At the r²SCAN+rVV10 level, HfInIrMg (F-43m, #216) shows a volume per atom of 17.5 A^3/atom.
According to r²SCAN, AuGeRh2 (Fm-3m, #225) has a volume per atom of 14.8 A^3/atom.
At the HSE06 level, HfInPtRh (F-43m, #216) shows a volume per atom of 17.2 A^3/atom.
According to PET-MAD-S 1.6+D3(BJ) (machine-learned potential), BiBr6Li2Na (R-3, #148) ((0001)-plane biaxial strain: +2.25%) has a volume per atom of 28.8 A^3/atom.
According to BEEF-vdW, Pt2Co5Ni3 (P3m1) (at 20 GPa) has a volume per atom of 11.3 A^3/atom.
According to r²SCAN+rVV10, AgFrTe3Th (Cmcm, #63) has a volume per atom of 37.7 A^3/atom.
According to PET-OMat-S (machine-learned potential), AgCd2InS4 (I-42m) (-1.5% biaxial strain in the (001) plane) has a volume per atom of 25.5 A^3/atom.
At the r²SCAN+rVV10 level, KGaGeAs2 (R3m) shows a volume per atom of 25.0 A^3/atom.
At the MS0 level, ordered Ta0.5Nb0.5N (Fmmm, #69) shows a volume per atom of 12.6 A^3/atom.
At the r²SCAN+rVV10 level, AsIrZr (Pnma, #62) shows a volume per atom of 16.5 A^3/atom.
According to rev-vdW-DF2, Mo3S6Te2Ti (P3m1, #156) ((0001)-plane biaxial strain: +0.8%) has a volume per atom of 19.9 A^3/atom.
According to GGA-PBEsol, chalcopyrite AgAlS2 (I-42d) has a volume per atom of 20.7 A^3/atom. When it is measured, the volume is 20.80 Å³/atom (diffraction).